We ran HSE06 on AuCa2ClO2 (R-3m) (-1% (0001) biaxial strain) and found that its V/N is 19 Å3/atom.

When GeO2 (I4/m) is calculated with r²SCAN, the V/N is 11 Å3/atom. When GeO2 (P42/mnm) is measured, the volume is 9.21 Å³/atom (diffraction).